Simulation summary

DFT-PBEsol predicts that hcp Os (under 6 GPa) has a single-crystal elastic constant C13 of 254.9 GPa, a single-crystal elastic constant C33 of 941.2 GPa, a single-crystal elastic constant C44 of 288.1 GPa, a VRH Poisson's ratio of 0.237, a longitudinal wave speed cL in a polycrystal of 6.100 km s⁻¹ and a polycrystalline transverse sound velocity of 3.582 km s⁻¹. Experiment gives Os (P63/mmc) at ambient pressure a C13 of 217.8 GPa (single crystal, 300 K), a C33 of 819.9 GPa (single crystal, 300 K), a C44 of 259.2 GPa (single crystal, 300 K) and a longitudinal speed of sound of 5750 m/s, or 5.75 km/s (polycrystal, 293 K). Experiment gives Os (hcp, P63/mmc) at ambient pressure a Poisson's ratio of 0.25 (298 K, annealed) and a transverse speed of sound of 3340 m/s, or 3.34 km/s.
DFT-HSE06 predicts that ordered Mg₀.₂₅Zn₀.₇₅Se (I-42m, no. 121) has a heat of formation of -1.00 eV atom⁻¹.
a test of r2SCAN+rVV10's magnetic order (no splitting calculated) gives ReCl₅ (C222₁, no. 20) an average altermagnetic splitting ⟨ΔE⟩ from HSE06 of 0.000 eV.
DFT-r2SCAN predicts that AgCu₃ZrTe₄ (P-43m, no. 215) has a magnetization M of 0.00 μ_B/atom.